HSE06 hybrid DFT gives In2CuAgS4(103) surface (I-42m) (outermost layer a half-occupied layer of Ag, subsurface S, from the bulk band edges) a surface ionization potential (IP) of 5.90 eV.

r2SCAN+rVV10 predicts that the 121Sb Mössbauer effect in ScSrSb (P4/nmm) has an isomeric shift of Sb referred to InSb of 1.75 mm/s, an eQV_zz(Sb) of -1.73 mm/s, an EFG tensor eigenvalue V_zz for Sb of 3.94 ×10²¹ V/m² and an electric field gradient asymmetry η at the antimony nucleus of 0.00.

r2SCAN+U gives Fe2CoSr3O9 (C2/m) a computed width of the forbidden gap in the insulating spin sub-band of 0.63 eV.

As measured, unstrained CrSi (P213) has a volume of 12.33 Å³/atom (diffraction). PET-OMAD-S (machine-learned potential) predicts that FeSi-type CrSi (ε_biax = +3% in the (111) plane) has a cell volume per atom of 12.2 Å³ per atom.

r2SCAN meta-GGA gives ilmenite-type LiAsO3(0001) surface a surface energy per unit area of 0.29 J m-2.

r2SCAN+rVV10 predicts that Ra2OAtF (C2/m) has an E_hull of 0.0 meV/atom, a volumetric mass density of 7.33 g/cm³ and a spin-orbit-corrected formation energy per atom of -2.841 eV/atom.

r2SCAN meta-GGA predicts that YLaO3 (P21/m) has a La RMS displacement per axis at 0 K of 0.033 Å, an Y RMS displacement per axis at 0 K of 0.035 Å and an O RMS displacement per axis at 0 K of 0.059 Å.

r2SCAN+rVV10 predicts that BiGa (P4/nmm) has an area-normalized exfoliation energy of 31.6 meV/Å², an exfoliation energy of 83 meV/atom, a monolayer DOS at E_F of 0.32 per eV per atom, a monolayer WF of 3.91 eV and a layer thickness z_max − z_min from atomic coordinates of 6.74 Å.

r2SCAN with HSE06 band edges gives antisite Zn on the S sublattice in ZnMgS2 (P-4m2) (at the allowed chemical potentials that minimize its formation energy) (remark: further charges may be stable) a defect formation energy ΔH_D,q (q = +3, E_F = E_V) of -1.39 eV, a defect formation energy ΔH_D,q (q = +2, E_F = E_V) of -1.05 eV, a defect formation energy ΔH_D,q (q = +1, E_F = E_V) of 1.01 eV, a defect formation energy ΔH_D,q (q = 0, E_F = E_V) of 3.51 eV, a defect formation energy ΔH_D,q (q = -1, E_F = E_V) of 6.75 eV and a defect formation energy ΔH_D,q (q = -2, E_F = E_V) of 10.81 eV.

r2SCAN+rVV10 predicts that Fe4Te3Se (Cmm2) has a cell volume per atom of 24.1 Å³ per atom.

r2SCAN+rVV10 gives Cs2SrU3Se8 (R3m) an E_VBM − E_VBM(opposite spin) of 1.31 eV and an energy of the other spin channel's band edge above the conduction band minimum of 1.12 eV.

r2SCAN+rVV10 predicts that C14H11BrN2O4 (P-1) has a carbon 2p occupation number per atom of 2.7, a DOS-weighted average of E − E_VBM over occupied C 2p states of -5.28 eV, a hydrogen 1s occupation number per atom of 0.7, a DOS-weighted average of E − E_VBM over occupied H 1s states of -6.10 eV, an oxygen 2p occupation number per atom of 4.4 and a DOS-weighted average of E − E_VBM over occupied O 2p states of -4.04 eV.

r2SCAN+rVV10 with HSE06 band edges gives the P4/nmm WO3 (001)/Fm-3m CdO (100) heterointerface a valence band lineup (WO3 measured from CdO) of -1.20 eV and a conduction band lineup (WO3 measured from CdO) of -0.410 eV.

r2SCAN+rVV10 predicts that Si5C4Ge (I-4) has a cell volume per atom of 12.0 Å³ per atom.

GGA-PBEsol predicts that Bi3Ga3Zr10 (P-62m) has a density of states N(E) averaged over approximately E_F ± 0.4 eV of 0.654 states/eV per atom.

r2SCAN+rVV10 gives ScSbS3 (P21/m) (T/K = 300) a phonon frequency below which 50% of the heat is carried for a grain size of 100 nm of 57 cm^-1 and a phonon frequency below which 90% of the heat is carried for a grain size of 100 nm of 180 cm^-1.

r2SCAN shifted to the HSE06 gap predicts that Sr22Nb10O47 (P1) has a zero-frequency electronic refractive index of 1.92, a clamped-ion dielectric permittivity ε(∞) of 3.70, a real refractive index (589 nm) of 1.96, a static electronic birefringence of 0.022, a birefringence at 589 nm of 0.024 and a V_d of 35.

HSE06 hybrid DFT predicts that an O-site vacancy in InScAg2O4 (P-3m1) (2d (1/3, 2/3, z) with z = 0.08) (remark: further charges may be stable) has a charge-state transition level (+2/+1) referenced to the VBM of 0.84 eV, a charge-state transition level (+2/+1) under the CBM of 1.33 eV, a charge-state transition level (+1/0) referenced to the VBM of 1.55 eV and a charge-state transition level (+1/0) under the CBM of 0.63 eV.

r2SCAN+rVV10 predicts that GaPSe3S (P1) has a ΔE(VB1–VB2) of 0.54 eV.

PBEsol+DMFT at 600 K, paramagnetic predicts that h-ScMnO3 (double counting: following, bands: pbesol, kelvin: 600) has a computed energy gap of the paramagnetic state from dynamical mean-field theory of 1.6 eV, a DMFT long-time local moment along one axis in the paramagnetic state, maximum over sites of 3.88 Bohr magnetons and a largest equal-time local moment along one axis in DMFT of 3.96 Bohr magnetons.

r2SCAN+rVV10 with HSE06 band edges predicts that Pnma CaSc2O4 (001) covered by Fd-3m LiGa (100) (remark: this method failed a lab check: a barrier's change between two metals on one substrate) has a Φ_Bn of 1.49 eV and a Φ_Bp of 3.70 eV.

r2SCAN shifted to the HSE06 gap predicts that Np3CmO8 (R-3m) has a zero-frequency electronic refractive index of 2.68, a clamped-ion dielectric permittivity ε(∞) of 7.20, a real refractive index (589 nm) of 1.90, a static electronic birefringence of 0.364, a birefringence at 589 nm of 1.428 and a threshold energy for direct absorption of 1 per micrometer of 1.69 eV.

r2SCAN+rVV10 gives Cs3PaPu2S6 (C2/m) a spontaneous magnetization of 0.39 T and a spin polarization at the Fermi level of 100 %.

r2SCAN meta-GGA predicts that ZnCuLa2 (Fm-3m) has a lanthanum 5d occupation number per atom of 2.5, an E_F-referenced center of mass of the occupied La 5d partial DOS of -1.72 eV, a lanthanum 4f occupation number per atom of 0.2, an E_F-referenced center of mass of the occupied La 4f partial DOS of -1.15 eV, a copper 3d occupation number per atom of 9.7 and an E_F-referenced center of mass of the occupied Cu 3d partial DOS of -2.88 eV.